Simulation summary

PBEsol+DMFT run on Fe3CrNb2(10-10) slab [P6_3/mmc, #194], 8.3 Å thin film finished: γ = 45.480 mJ/(mol K²)
PBEsol+DMFT run on CoMo2W2(010) slab [Cm, #8], 4.7 Å thin film finished: γ = 28.100 mJ/(mol K²)
DFT (r2SCAN) run on PtRh3Ni [C2/m, #12] finished: E_hull = 41 meV atom⁻¹, cohesive energy = 5.34 eV atom⁻¹, N(EF) = 1.32 per eV per atom, bare Sommerfeld coefficient = 15.55 mJ/(mol K²), ρ = 13.79 g/cm³, spin-orbit-corrected formation energy per atom = -0.013 eV atom⁻¹
DFT (r2SCAN) run on AlNaSi [P4/nmm, #129] finished: λe-ph = 0.31, share of the total EPC constant due to the three lowest-frequency phonon branches = 14 %, SC transition temperature (Tc) = 0.00 K, anisotropic superconducting transition temperature = 0.00 K, phonon-enhanced Sommerfeld coefficient = 1.3 mJ/(K² mol of formula units), N(EF) for both spins = 0.14 per eV per atom; vs experiment: superconducting temperature = 6.9 K (single crystal, magnetization), Sommerfeld coefficient = 2.169 mJ/(mol K²) (from 2.2 to 7 K, from the heat capacity, on a single crystal)
PBEsol+DMFT run on NbSTe [F-43m, #216], using the PtSTe cell parameters finished: γ = 10.296 mJ/(mol K²)
PBEsol+DMFT run on NiPtSi [P4/nmm, #129] finished: γ = 0.801 mJ/(mol K²)
DFT (r2SCAN) run on Zn2Au4ZrY [P4/mmm, #123] finished: E_hull = 40 meV atom⁻¹, cohesive energy = 3.89 eV atom⁻¹, N(EF) = 0.48 per eV per atom, bare Sommerfeld coefficient = 9.12 mJ/(mol K²), ρ = 12.26 g/cm³, spin-orbit-corrected formation energy per atom = -0.600 eV atom⁻¹
DFT (r2SCAN) run on SnInMg2Sr [I4mm, #107] finished: E_hull = 0.0 meV atom⁻¹, cohesive energy = 2.65 eV atom⁻¹, N(EF) = 0.24 per eV per atom, bare Sommerfeld coefficient = 2.80 mJ/(mol K²), ρ = 4.40 g/cm³, spin-orbit-corrected formation energy per atom = -0.479 eV atom⁻¹
PBEsol+DMFT run on Cr2B [I4/mcm, #140] finished: γ = 8.205 mJ/(mol K²); vs experiment: Cr2B (Fddd): Sommerfeld coefficient = 11.1 mJ/(mol K²) (from 2 to 10 K, from the heat capacity, on a polycrystal)
DFT (r2SCAN) run on EuCuO2 [R-3m] finished: vibrational contribution to the entropy at 50 K = 13.2 J/(mol K), vibrational contribution to the entropy at 100 K = 37.2 J/(mol K), vibrational contribution to the entropy at 200 K = 78.0 J/(mol K), vibrational contribution to the entropy at 298 K = 109.2 J/(mol K), vibrational contribution to the entropy at 600 K = 172.0 J/(mol K), vibrational contribution to the entropy at 1000 K = 221.2 J/(mol K)
PET-OMAD-S (machine-learned potential) run on AlRh [P4/mmm, #123] finished: coefficient of linear expansion at 300 K averaged over the three principal axes = 9.485 10⁻⁶/K, heat-capacity-weighted average of the mode Grüneisen parameters at 300 K = 1.913, Cp at 300 K = 45.40 J/(mol K), S_298.15 = 51.02 J/(mol K)
r2SCAN, harmonic, at constant volume run on Ni5CoSi2 [P4/mmm, #123] finished: Cv (r2SCAN, harmonic, T = 298 K) = 177.6 J/(mol K)
DFT (r2SCAN) run on InAl2N3 [Cmc21] finished: frequency of the lowest Γ-point optical mode (negative values denote imaginary frequencies) = 132.5 1/cm, coefficient of linear expansion at 300 K averaged over the three principal axes = 3.324 10⁻⁶/K, heat-capacity-weighted average of the mode Grüneisen parameters at 300 K = 0.810, Cp at 300 K = 98.88 J/(mol K), S_298.15 = 81.48 J/(mol K)
DFT (r2SCAN) run on Nb4GeC2P [P-6m2, #187] finished: E_hull = 6 meV atom⁻¹, cohesive energy = 6.77 eV atom⁻¹, N(EF) = 0.35 per eV per atom, bare Sommerfeld coefficient = 6.64 mJ/(mol K²), ρ = 7.40 g/cm³
DFT (r2SCAN) run on Sc3AlB4 [Pmmm] finished: E_hull = 36 meV atom⁻¹, cohesive energy = 5.82 eV atom⁻¹, N(EF) = 0.26 per eV per atom, bare Sommerfeld coefficient = 4.88 mJ/(mol K²), ρ = 3.50 g/cm³
r2SCAN+U run on MgMn2F6 [R-3] finished: vibrational contribution to the entropy at 50 K = 18.0 J/(mol K), vibrational contribution to the entropy at 100 K = 60.3 J/(mol K), vibrational contribution to the entropy at 200 K = 149.4 J/(mol K), vibrational contribution to the entropy at 298 K = 220.5 J/(mol K), vibrational contribution to the entropy at 600 K = 364.5 J/(mol K), vibrational contribution to the entropy at 1000 K = 476.1 J/(mol K)